Calculated properties

compound; space group; case; method; net magnetic moment μ [μB per atom]; experiment
triclinic FeTeCl7; P1; -; r2SCAN+U+rVV10; 0.00; -
NbMnPd6; P4/mmm; at 10 GPa; DFT-HSE06; 0.60; -
orthorhombic TlZnPuTe3; Cmcm; -; r2SCAN+rVV10; 0.83; -
orthorhombic BaCaPb; Pnma; -; rev-vdW-DF2; 0.00; -
tetragonal BeMnO2; I-42d; -; r2SCAN+U; 0.00; -
orthorhombic La6MgCu2; Immm; -; DFT-r2SCAN; 0.00; -
hexagonal W2Ir3Co3; P-6m2; -; DFT-r2SCAN; 0.42; -
orthorhombic MnPd5; Amm2; +1.5% strain along [100], no Poisson relaxation; DFT-r2SCAN; 0.00; -
monoclinic WPt3; C2/m; -; DFT-r2SCAN; 0.00; -
tetragonal Ti4WCu3; P4/mmm; -; DFT-HSE06; 0.40; -
fresnoite-type Ba2VSi2O8; -; -; r2SCAN+U; 0.00; -
tetragonal WSi; P4/nmm; -; DFT-r2SCAN; 0.00; -
tetragonal BaLa2CuS5; I4/mcm; -; DFT-r2SCAN; 0.00; -
monoclinic Y2V4Al3N3; C2/c; -; DFT-r2SCAN; 0.00; -
tetragonal Y2Sc6O; I4/mmm; -; DFT-r2SCAN; 0.00; -
D019 TiCo3; P63/mmc; -; DFT-r2SCAN; 0.80; -
Tl2PbPaBr8; P2/m; -; r2SCAN+rVV10; 0.08; -
Zr4Tl4C3; R-3m; -; DFT-r2SCAN; 0.00; -
double perovskite Ca2NiWO6; -; -; r2SCAN+U; 0.00; -
triclinic MgCoCl3I; P1; -; DFT-HSE06; 0.50; -
Co2FeSi; Fm-3m; -; DFT-r2SCAN; 1.50; saturation moment per atom 1.492 μB (L2_1 Heusler, 5 K, SQUID magnetometry)
layered alpha-lithium metaaluminate; -; -; DFT-r2SCAN; 0.00; -
rhombohedral CuCo5O8; R-3m; -; r2SCAN+U; 0.00; -
monoclinic LaYCrO6; Cc; -; DFT-r2SCAN; 0.00; -
monoclinic dimanganese arsenide; Pm; -; DFT-r2SCAN; 0.00; -
tetragonal GaTiAsO6; P42nm; -; r2SCAN+rVV10; 0.00; -
cubic ytterbium titanate; Fd-3m; -; AM05; 0.18; -
tetragonal YCo2SiP; I4mm; -; DFT-r2SCAN; 0.26; -
orthorhombic Pd14PtCu; Amm2; -; DFT-r2SCAN; 0.36; -
orthorhombic strontium lanthanum gallate; Cmcm; -; HSEsol; 0.00; -
rhombohedral Li3WN3; R3m; -; DFT-r2SCAN; 0.00; -
VNi2Zn; P4/mmm; on the lattice of VRu2Zn; PBEsol+SOC; 0.40; -